## scheelite-type ReRbO4
DFT (r2SCAN) results
cell volume per atom: 19 Å3/atom

## ZnMgGeO4 (P4122)
DFT (r2SCAN) results
cell volume per atom: 10 Å3/atom

## Ru4MnSc3 (P4/mmm)
DFT (r2SCAN) results
cell volume per atom: 16 Å3/atom

## HgGa4Sb4Se (R3m)
r2SCAN+rVV10 results
cell volume per atom: 29 Å3/atom

## IrLaBa (P3m1)
PET-MAD-S 1.6 (machine-learned potential) results
cell volume per atom: 38 Å3/atom

## Cu2NiCa (R3m)
PET-OMat-S (machine-learned potential) results
cell volume per atom: 18 Å3/atom

## AuAgPt8 (P2/m)
EAM (force field) results
cell volume per atom: 15 Å3/atom

## alpha-Sr3P2O8
hybrid DFT (HSE06) results
cell volume per atom: 13 Å3/atom
experiment: volume 12.69 Å³/atom (diffraction)

## ScTa2C3 (P-3m1)
DFT (r2SCAN) results
cell volume per atom: 11 Å3/atom

## AlFeRuZr (F-43m)
DFT (r2SCAN) results
cell volume per atom: 15 Å3/atom

## In3BiNa4S8 (R-3m)
DFT (r2SCAN) results
cell volume per atom: 22 Å3/atom

## MoCs3F7 (P4/mbm)
r2SCAN+U results
cell volume per atom: 21 Å3/atom

## ordered Ba0.5Sr0.5C2 (Cm), 1:1 superlattice
DFT (r2SCAN) results
cell volume per atom: 21 Å3/atom

## Ti2CaSrO6 (Pmc21)
hybrid DFT (HSE06) results
cell volume per atom: 12 Å3/atom

## Fe2NaF6 (P42nm)
r2SCAN+U results
cell volume per atom: 12 Å3/atom

## A15 RhNb3, (111) biaxial strain, ε = +2%
WC results
cell volume per atom: 17 Å3/atom
experiment: unstrained RhNb3 (Pm-3n): volume 16.73 Å³/atom (diffraction)